Calculated properties

We ran PET-OMat-S (machine-learned potential) on Sc$_4$CuRuAg$_4$ (space group No. 65) and found that its bulk modulus B is 93 GPa.
We ran DFT-r2SCAN on Sc$_6$RuGa$_2$ (space group No. 189) and found that its bulk modulus B is 80 GPa.
We ran r2SCAN+rVV10 on PtAs2 (space group Pa-3) and found that its bulk modulus B is 159 GPa. Experimentally, it has a bulk modulus of 224 GPa (cubic pyrite, powder, synchrotron X-ray diffraction in diamond anvil cell).
We ran DFT-r2SCAN on Mo$_2$CuGa$_5$ (space group No. 115) and found that its bulk modulus B is 160 GPa.
We ran DFT-r2SCAN on GeSi$_4$C$_4$Sn (space group No. 82) and found that its bulk modulus B is 166 GPa.
We ran r2SCAN+rVV10 on ordered Cd$_{0.75}$Zn$_{0.25}$S (space group No. 121) and found that its bulk modulus B is 67 GPa.
When Sr$_2$BiRhO$_6$ (space group No. 12) is calculated with DFT-r2SCAN, the bulk modulus B is 139 GPa.
When EuMnOSe (space group No. 36) is calculated with DFT-r2SCAN, the bulk modulus B is 62 GPa.
We ran r2SCAN+U on ilmenite-type magnesium metagermanate (space group No. 148) and found that its bulk modulus B is 188 GPa. Experimentally, it has a bulk modulus of 187 GPa (ilmenite).
We ran DFT-r2SCAN on BaSrAg$_2$Zn$_2$ (space group No. 164) and found that its bulk modulus B is 37 GPa.
We ran DFT-r2SCAN on Ba$_2$YInO$_5$ (space group No. 36) and found that its bulk modulus B is 88 GPa.
When SrZnGa (space group C2/m) is calculated with DFT-r2SCAN, the bulk modulus B is 43 GPa.
We ran r2SCAN+rVV10 on C$_{11}$H$_{14}$O$_4$ (space group No. 4) and found that its bulk modulus B is 17 GPa.